Simulation summary

Formula & Symmetry & System & lab value & Method & Remark & Result \\
\hline
P3 Si1 Sn1 & Pnma, #62 & - & - & r²SCAN & - & density of states at the Fermi level 0.25 per eV per atom \\
Ga4 Hf2 Nb3 & P2₁/c, #14 & - & - & r²SCAN & - & plasma frequency 2.41 eV; root-mean-square Fermi velocity 2.66 ×10⁵ m/s; interconnect figure of merit ρλ 24.4 ×10⁻¹⁶ Ω m²; minimum plasma energy ħω_p 2.18 eV; maximum plasma frequency 2.68 eV; resistivity scaling figure of merit ρλ for the best axis 19.6 ×10⁻¹⁶ Ω m² \\
GeSe & Pmc21 & no spin & GeSe (Pnma): volume = 22.91 Å³/atom (diffraction) & optB86b-vdW & - & mean atomic volume 24.0 Å^3/atom \\
LaCu2Sb2 & Cmme & Cd substituting for Sb (4-fold site), 1 in 12 & - & PET-OMat-S (machine-learned potential) & - & ΔE_sub -0.10 eV \\
Ca2MoSeO8 & I-4 & +3.6% shear strain between [110] and [001] & - & LMBJ & - & theoretical lowest direct band-gap energy E_dir 4.776 eV \\
Ge1 Te4 Ti1 & Cmc2₁, #36 & - & - & phonons at Γ and the response to a field (r²SCAN+rVV10) & - & DC dielectric constant specified in the AMSET settings 20.7; effective polar-optical-phonon (POP) energy 15 meV \\
MnPt2O6 & P-31m & - & - & r²SCAN & - & paramagnetic Curie temperature θ_p -119 K \\
La3 N3 Zn1 & P4/mmm, #123 & - & - & PET-OMat-S (machine-learned potential) & - & lowest zone-center optical phonon frequency (negative if imaginary) 83.28 1/cm \\
C1 In1 Mn3 & Pm3̄m, #221 & - & - & r²SCAN & - & mean Bader effective charge Q_B of Mn 0.69 e; mean Bader effective charge Q_B of In -0.37 e; mean Bader effective charge Q_B of C -1.71 e \\
Na2ZnSnSeTe3 & Cm & - & - & MACE-MPA-0 (machine-learned potential) & - & lowest zone-center optical phonon frequency (negative if imaginary) 36.72 1/cm \\
Ta2Cr3Si & P63/mmc & - & - & r²SCAN & - & ε_1 at 633 nm 3.2; ε″(633 nm) 33 \\
Eu3 O6 U1 & R3̄, #148 & - & - & r²SCAN & - & net magnetic moment μ 2.00 μ_B/atom \\
CaSeO₄·2H₂O & C2/c, #15 & - & - & r²SCAN+rVV10 & - & √⟨u_a²⟩ of Ca at 298 K 0.098 Å; rms displacement of Ca along the b axis at 298 K 0.108 Å; root-mean-square displacement of calcium along the c axis at 298 K 0.107 Å; √⟨u_a²⟩ of H at 298 K 0.227 Å; rms displacement of H along the b axis at 298 K 0.170 Å; root-mean-square displacement of hydrogen along the c axis at 298 K 0.181 Å \\
Cu1 Nb1 O3 & P2₁/c, #14 & n-type conduction & - & r²SCAN + SOC & The undoped crystal's own electrons and holes change the coefficient by 10 μV/K or more up to 10¹⁸ per cm³ at 600 K and up to 10¹⁹ at 900 K, and the second set's often at heavier doping and lower temperature too. Those values hang on the gap, and on giving electrons and holes the same relaxation time. r2SCAN usually makes a gap too narrow. HSE06 gives these bands a gap of 1.80 eV & Seebeck coefficient α for a doping density of 1e+18/cm³ at 300 K -552 uV/K; Seebeck coefficient α for a doping density of 1e+19/cm³ at 300 K -356 uV/K; Seebeck coefficient α for a doping density of 1e+20/cm³ at 300 K -176 uV/K; Seebeck coefficient α for a doping density of 1e+21/cm³ at 300 K -82 uV/K \\
Ga1 O6 Sr2 Ta1 & C2/m, #12 & - & Ga1 O6 Sr2 Ta1 (I4/m): volume = 12.27 Å³/atom (298 K, diffraction) & AM05 & - & mean atomic volume 12.3 Å^3/atom \\
Ge3 La3 Pt1 & C2/m, #12 & - & - & r²SCAN & - & N(E_F) with SOC 0.33 per eV per atom \\